C4HN5 (P21/c) / rVV10 / volume 12 Å³/atom; vs expt.: volume = 12.52 Å³/atom (110 K, diffraction)